Calculated properties

Within r2SCAN, tetragonal AgY2Si2 [P4/mbm, no. 127] is found to have an abs. cross section per particle volume (small sphere in water, 400–700 nm) of 13 μm²/μm³ and an abs. cross section per particle volume (small sphere in water, 700–1350 nm) of 8.2 μm²/μm³.
Within evGW@r²SCAN, Na3AuSe2 [R-3c] is found to have a calculated band-gap energy of 4.13 eV.
La4AsPCl4 [C2/m] was studied in r²SCAN+D3(BJ), where its Cl-site bond length averaged over the 3 nearest neighbours equals 2.948 Å.
triclinic Bi6MgO20P4 [P-1, no. 2] was studied in r2SCAN, where its electron effective mass for density of states calculations equals 1.7 m₀, its conduction band effective density of states N_c at 300 K equals 5.6e+19 cm^-3, its E_CB2 − E_CB1 equals 0.29 eV, its effective mass of a hole (m*_h) equals 5.1 m₀, its valence-band density-of-states effective mass equals 8.7 m₀ and its effective density of states in the valence band at 300 K equals 6.4e+20 cm^-3.
Within r²SCAN+rVV10 with HSE06 band edges, orthorhombic LaAsTe(001)/rhombohedral CaCN2(01-12) is found to have a hole barrier from LaAsTe into CaCN2 of 2.18 eV and an electron barrier from CaCN2 into LaAsTe of -2.22 eV.
tetragonal ordered CoGa0.2Al0.8 [P4/mmm, no. 123] was studied in r2SCAN, where its plasma frequency ω_p equals 3.78 eV, its √⟨v_F²⟩ equals 5.74 ×10⁵ m/s, its ρ_0 × λ equals 21.5 ×10⁻¹⁶ Ω m², its minimum plasma energy ħω_p equals 3.38 eV, its maximum Drude plasma frequency equals 3.97 eV and its figure of merit ρλ along the optimal transport axis equals 19.4 ×10⁻¹⁶ Ω m².
Free carriers (electrons) in orthorhombic ordered W0.5Mo0.5O3 [Amm2, no. 38] was studied in HSE06 + spin-orbit coupling, where its S at carrier concentration 1e+18 cm⁻³ and T = 600 K equals -648 μV K⁻¹, its S at carrier concentration 1e+19 cm⁻³ and T = 600 K equals -451 μV K⁻¹, its S at carrier concentration 1e+20 cm⁻³ and T = 600 K equals -263 μV K⁻¹ and its S at carrier concentration 1e+21 cm⁻³ and T = 600 K equals -90 μV K⁻¹.
Within Eliashberg theory (on r²SCAN's linear response, with PBEsol's spin-orbit correction), hexagonal Au2Sb3 [P63/mmc, no. 194] (spin-orbit: if heavy) is found to have a superconducting transition temperature from isotropic Eliashberg theory of 3.2 K, a superconducting transition temperature from anisotropic Eliashberg theory in r2SCAN, including any correction for spin-orbit coupling of 3.4 K, a λ_ep of 0.79, an Allen-Dynes logarithmic average frequency ω_ln (r2SCAN, any SOC correction included) of 8.0 meV, an electronic heat capacity coefficient calculated with r2SCAN, after any correction for spin-orbit interaction of 8.20 mJ/(mol K²) and a r2SCAN London penetration depth λ_L in the clean limit, including any SOC correction of 47 nm.
Within r2SCAN, cristobalite-like germanium(IV) selenide [I-42d, no. 122] is found to have a bulk modulus of 20 GPa.
Within r2SCAN, rhombohedral Zr6Ag7F31 [R-3, no. 148] is found to have a m_n* parallel to the (001) plane of 0.76 m₀ and an electron mass parallel to the c-axis of 0.86 m₀.
Within SevenNet-l3i5 (machine-learned potential), cubic AlAgPtRu [F-43m, no. 216] (remark: without LO-TO splitting) is found to have a top zone-centre optical mode of 239 cm^-1.
triclinic Cr2MgF12 [P-1, no. 2] was studied in r²SCAN+U+rVV10, where its avg. spin mag. moment per Cr (own + induced) equals 1 Bohr magnetons.
NaAgF3 [P21/c] was studied in r2SCAN, where its largest local spin moment inside an integration sphere equals 0.50 Bohr magnetons and its E(best non-AM order) − E(best AM order) equals -4.5 meV per magnetic atom.
monoclinic C4H8GeO8 [P21/c, no. 14] was studied in r²SCAN+rVV10 shifted to the HSE06 gap, where its principal refractive index at 589 nm (33° from a) equals 1.57, its real part of the refractive index for E ∥ b at 589 nm equals 1.64 and its refractive index at 47° from [001] at a wavelength of 589 nm equals 1.65.
rhombohedral PuAgCl6 [R-3, no. 148] was studied in r²SCAN+rVV10, where its calculated smallest valence-to-conduction band separation at the same k-point equals 0.51 eV and its calculated band-gap energy (incl. SOC) equals 0.50 eV.
AgBi5Te8 [F-43m] was studied in r²SCAN+rVV10, where its mean energy of the filled tellurium 5s states measured from the valence band edge equals -10.50 eV, its Te 5p orbital occupancy per atom equals 4.4 and its mean energy of the filled tellurium 5p states measured from the valence band edge equals -1.95 eV.
K2ZnP2O7 [P42/mnm] was studied in r2SCAN, where its EFG tensor eigenvalue V_zz for Zn equals 4.61 ×10²¹ V/m², its asymmetry parameter η of the Zn EFG tensor equals 0.00, its unsigned quadrupole coupling constant (QCC) of Zn equals 13.6 MHz, its highest Zn NQR frequency equals 4.08 MHz, its EFG tensor eigenvalue V_zz for P equals 6.25 ×10²¹ V/m² and its asymmetry parameter η of the P EFG tensor equals 0.42.
Within r2SCAN, PrCd [Pm-3m] is found to have an unscreened free-carrier plasma energy ħω_p of 4.04 eV, an energy of the lowest plasmon mode of 8.66 eV, a LSPR quality factor −ε′/ε″ (λ = 633 nm) of 0.15, a fraction of incident sunlight absorbed by an opaque specimen of 44 %, a T_lum (film thickness 10 nm) of 28 % and an interband ε_2 averaged over 800–2500 nm of 27.
orthorhombic GaMnCsF6 [Imma, no. 74] was studied in r²SCAN+U, where its unsigned quadrupole coupling constant (QCC) of Mn equals 27.0 MHz, its highest Mn NQR frequency equals 7.62 MHz, its EFG tensor eigenvalue V_zz for Ga equals 4.68 ×10²¹ V/m², its asymmetry parameter η of the Ga EFG tensor equals 0.03, its unsigned quadrupole coupling constant (QCC) of Ga equals 19.4 MHz and its highest Ga NQR frequency equals 9.68 MHz.
Within r²SCAN+rVV10 with HSE06 band edges, hexagonal Ta2AlC(0001) on a tetragonal ZnGa2Se4(100) substrate, fit 2 (remark: this method failed a lab check: a barrier's change between two metals on one substrate) is found to have an electron barrier height of 1.29 eV and a hole barrier height of 1.14 eV.
Within r²SCAN shifted to the HSE06 gap, monoclinic VAlCa2O6 [C2/m, no. 12] is found to have a long-wavelength limit of the optical refractive index n_∞ of 2.34, an optical dielectric constant of 5.47, an index of refraction at 589 nm of 2.52, a Δn (long-wavelength limit) of 0.009, a birefringence at 589 nm of 0.017 and an Abbe number (ν_d) of 8.1.
zircon-type dysprosium orthoarsenate was studied in PBEsol, where its mass density equals 6.320 g/cc, its average nearest-neighbor distance ⟨d_NN⟩ equals 1.807 Å, its cell parameter a equals 7.078 Å and its cell length c equals 6.323 Å. When DyAsO4 (I41/amd) is measured, a = 7.063, c = 6.304 Å (diffraction).
Within DD-RSH-CAM, interstitial H in orthorhombic LaYO3 [Pnma] (remark: further charges may be stable) is found to have a (-/+) level relative to the valence band maximum of 4.62 eV and a (-/+) level's depth below the conduction band minimum of 3.02 eV.
Within r2SCAN, monoclinic Sm3SbO3 [C2/m, no. 12] is found to have a Sm 5d orbital occupancy per atom of 1.5, a mean energy of the filled samarium 5d states measured from the valence band edge of -4.72 eV, a Sb 5s orbital occupancy per atom of 1.6, a mean energy of the filled antimony 5s states measured from the valence band edge of -9.18 eV, a Sb 5p orbital occupancy per atom of 4.0 and a mean energy of the filled antimony 5p states measured from the valence band edge of -2.17 eV.